Computed values

Pd₆IrPt (space group P4/mmm, No. 123) by SevenNet-l3i5 (machine-learned potential) → ΔH_f 0.05 eV atom⁻¹
Mg₂Ti₃O₈ (space group P4₃32, No. 212) by PBE0 → ΔH_f -3.11 eV atom⁻¹
GaAl₂N₃ (space group P31m, No. 157) by PET-MAD-S 1.6 (machine-learned potential) → ΔH_f -1.32 eV atom⁻¹
ordered In₀.₈Al₀.₂Sb (space group R3m, No. 160) by HSE06 → ΔH_f -0.23 eV atom⁻¹
PrZn₃WN₅ (space group P2₁, No. 4) by r2SCAN → ΔH_f -0.56 eV atom⁻¹
IrGa (space group P6₃/mmc, No. 194) by PET-MAD-S 1.6 (machine-learned potential) → ΔH_f -0.23 eV atom⁻¹; vs measured: IrGa (Pm-3m): formation enthalpy = -86.6 kJ/mol (298 K, direct synthesis calorimetry)
ordered Ba₀.₅Sr₀.₅TaO₃ (space group Fm3̄m, No. 225) by r2SCAN → ΔH_f -3.13 eV atom⁻¹
Sc₄Ag₂ZnAl (space group R3̄m, No. 166) by r2SCAN → ΔH_f -0.35 eV atom⁻¹
LiAgCuF₆ (space group C2/c, No. 15) by r2SCAN → ΔH_f -1.91 eV atom⁻¹
CaY2Au2AgIn3 (space group Imm2) by PET-MAD-S 1.6 (machine-learned potential) → ΔH_f -0.74 eV atom⁻¹
2H-carborundum by r2SCAN → ΔH_f -0.29 eV atom⁻¹; vs measured: SiC (β, cubic, F-43m): formation enthalpy = -65.3 kJ/mol (298 K)
Ba₂AuAlO₄ (space group P4/mmm, No. 123) by HSE06 (remark: doubtful: it includes the strain energy of another functional's geometry) → ΔH_f -2.39 eV atom⁻¹
Ni₅PdS₄ (space group C2, No. 5) by r2SCAN → ΔH_f -0.39 eV atom⁻¹
Mg₃Hg₂ZnSe₆ (space group P3m1, No. 156) by PET-MAD-S 1.6 (machine-learned potential) → ΔH_f -0.95 eV atom⁻¹
CdZn₂Sn₃N₆ (space group I4̄2d, No. 122) by r2SCAN+rVV10 → ΔH_f -0.06 eV atom⁻¹
SnC₅Si₂ (space group Amm2, No. 38) by MACE-MPA-0 (machine-learned potential) → ΔH_f 0.75 eV atom⁻¹